Simulation summary

[r²SCAN] LaCuAs2 (P4/nmm, No. 129): Cu quadrupolar coupling magnitude = 4.66 MHz, highest zero-field quadrupole resonance frequency of the Cu nuclei = 2.33 MHz
[TM] W2IrNi (Pmmm, No. 47), in the W2IrPt lattice: theoretical bandgap energy = 0.00 eV
[r²SCAN] CaMgZnF6 (P-31c, No. 163): vibrational Helmholtz free energy at 50 K = 51 meV/atom, vibrational Helmholtz free energy at 100 K = 50 meV/atom, vibrational Helmholtz free energy at 200 K = 39 meV/atom, vibrational Helmholtz free energy at 298 K = 19 meV/atom, vibrational Helmholtz free energy at 600 K = -80 meV/atom, vibrational Helmholtz free energy at 1000 K = -269 meV/atom
[r2SCAN+rVV10] ordered La3PTe1.5S0.5 (C2/m, No. 12): single-crystal elastic constant C46 = -11.5 GPa
[r²SCAN] Li2MgGeO4 (Pmn2_1, No. 31): hole effective mass along the a axis = 2.5 m_e, hole effective mass along the c axis = 5.2 m_e, effective hole mass parallel to b = 24 m_e
[PBEsol] PtPdCu2, thin (110)-oriented layer, thickness ≈ 8 Å, Ag substituted for the outermost Cu: theoretical bandgap energy = 0.00 eV
[r2SCAN+rVV10] Hg3OCl4 (P2_13, No. 198): V/N = 24.2 Å³ per atom; vs experimental value: volume = 24.81 Å³/atom (diffraction)
[r²SCAN] SrCa5 (Amm2, No. 38): net spin moment = 0.02 μB/atom
[r2SCAN+U] BaCuO2 (Cmcm, No. 63): maximum atomic magnetic moment μ_max = 0.55 μB, magnetic polarization J = 0.00 T, E(lowest non-FM order) − E(FM) = -164 meV per magnetic atom
[rMS-RPBEl] SnHfMoS6 (P3m1, No. 156): average DOS within approximately ±0.2 eV of the Fermi level = 0.190 states/eV per atom
[r²SCAN] LiCd4Ge5O14(OH) (P-1): effective mass of holes at 13° to the ab-plane normal = 6.4 m_e, hole mass 18° off [110] = 10 m_e, hole mass 13° off [1−10] = 18 m_e
[r2SCAN + spin-orbit coupling] ScZrTaO6 (P4_2nm, No. 102), holes in the valence band: thermopower S with 1e+18 carriers/cm³ at 300 K = 582 uV/K, thermopower S with 1e+19 carriers/cm³ at 300 K = 384 uV/K, thermopower S with 1e+20 carriers/cm³ at 300 K = 195 uV/K, thermopower S with 1e+21 carriers/cm³ at 300 K = 56 uV/K
[r²SCAN] AlSiTe3 (P-31m), (10-13) surface: surface energy σ = 0.12 J m-2
[r²SCAN] alpha-LiAlO2, temperature: 600 K: median speed of the phonons responsible for heat conduction along the easiest heat-flow direction = 4.3 km s⁻¹, τ_median of heat carriers along the axis of largest κ = 0.75 ps
[r2SCAN+rVV10] ZnGaCl4 (P-1): minimum gallium–chlorine bond distance d_min = 2.13 Å, minimum Zn–Zn interatomic distance = 2.33 Å
[r2SCAN+rVV10] P4/nmm SnO(001) on F-43m CdS(100): separation work = 0.293 J m-2, shortest nearest-neighbour distance across the interface = 3.09 Å, interface dipole = -0.808 eV
[PBEsol+U] RbEuO2 (R-3m): optical permittivity ε_opt = 3.92, lattice contribution to the static dielectric constant = 12.7, optical index n = 1.98, double refraction = 0.156, reflectivity below the band gap = 0.108, αel = 8.28 Å³ per formula unit
[DD-RSH-CAM] Cs2SeI4 (I4/mmm, No. 139), (001) biaxial strain, ε = +2.4%: theoretical lowest direct band-gap energy E_dir = 3.747 eV
[LDA] Tl2LiMnH6 (P-3m1, No. 164), at p = 6 GPa: net spin moment = 0.18 μB/atom
[r²SCAN] Er2CuB4O10 (P2_1/c, No. 14) (remark: without LO-TO splitting): top zone-centre optical mode = 1123 cm^-1
[r2SCAN + spin-orbit coupling] ThP2S6 (P4_2/m, No. 84): valence-band spin splitting = 0.00 meV, k-linear spin-splitting coefficient of the valence band = 0.00 eV Å, spin splitting of the conduction band = 0.00 meV, coefficient α of the linear-in-k spin splitting in the conduction band = 0.00 eV Å
[PET-MAD-S 1.6 (machine-learned potential)] ordered HgGe0.5Si0.5As2 (I-42m, No. 121), in the Cd2GeSiAs4 lattice: minimum optical phonon frequency ω_min at the Γ point (imaginary modes negative) = 46.90 cm^-1
[r²SCAN] Cs2RbAg2F7 (I4/mmm): electric field gradient Vzz at Cs = -0.79 ×10²¹ V/m², (Vxx − Vyy)/Vzz at the Cs site = 0.00, Cs quadrupolar coupling magnitude = 0.066 MHz, highest zero-field quadrupole resonance frequency of the Cs nuclei = 0.014 MHz, electric field gradient Vzz at Rb = 0.11 ×10²¹ V/m², (Vxx − Vyy)/Vzz at the Rb site = 0.00
[r2SCAN with HSE06 band edges] Ca6SnO8 (Fm-3m), Al on Sn's site, in the growth that favours it most (remark: further charges may be stable): formation energy (charge -1, Fermi level at VBM) = 3.37 eV
[r2SCAN+rVV10] BaWO4(101)–Ir(001) interface (remark: this method failed a lab check: a work of adhesion's change between two substrates): ideal work of separation (W_sep) = 0.78 J m-2, adhesion energy Wad (capped at twice the metal's surface energy) = 0.78 J m-2, θc = 141 deg
[r²SCAN] 2H-ScCuO2 (P6_3/mmc, No. 194), sheared by +1.12% between the [0001] and [11-20] axes (remark: doubtful: differences from other cells or methods may come from unequal k-meshes, smearings or other settings): isotropic average of the lattice thermal conductivity tensor at 300 K = 23.74 W/m·K, phonon thermal conductivity perpendicular to the c-axis at 300 K = 20.95 W/m·K, phonon thermal conductivity along the c-axis at 300 K = 29.33 W/m·K, average κL at 300 K (isotopically pure) = 24.40 W/m·K
[PET-OMat-S (machine-learned potential)] stishovite (SiO2) (P42/mnm), Be substituting for Si, 1 in 16: substitution energy = 5.14 eV
[r²SCAN] Ba3SrAl8 (R3m): single-crystal elastic constant C11 = 93.0 GPa, single-crystal elastic constant C12 = 22.3 GPa, single-crystal elastic constant C13 = 22.1 GPa, single-crystal elastic constant C33 = 91.8 GPa, single-crystal elastic constant C44 = 34.1 GPa, single-crystal elastic constant C14 = -0.7 GPa
[r²SCAN] (0001)-oriented Ca2RhAl3 surface (P6_3/mmc, No. 194), outermost layer Ca, subsurface 3 Al: work function φ = 1.60 eV
[r²SCAN] Ca10(PO4)6S (P-3, No. 147): rms vibrational amplitude of calcium along a single axis at T = 298 K = 0.092 Å, rms vibrational amplitude of phosphorus along a single axis at T = 298 K = 0.074 Å, rms vibrational amplitude of oxygen along a single axis at T = 298 K = 0.108 Å, rms vibrational amplitude of sulfur along a single axis at T = 298 K = 0.096 Å
[r²SCAN] Ca2Rh5Ga2Ge (P4/mbm, No. 127): imaginary dielectric function ε2 (interband only) at 3 eV = 11, imaginary dielectric function ε2 (interband only) at 5 eV = 8.5
[r2SCAN+rVV10] Na2HgSe2 (I4/mmm): energy above the convex hull = 38 meV/atom, atomization energy per atom = 2.53 eV atom⁻¹, density ρ = 4.68 g cm⁻³, E_form (SOC) = -0.853 eV atom⁻¹